Reported measurements

Experiments find that C3H6P3ON4Cl3 (P-1, 40 atoms per cell, 120 K, diffraction) has a volume of the conventional unit cell of 520.9 Å³.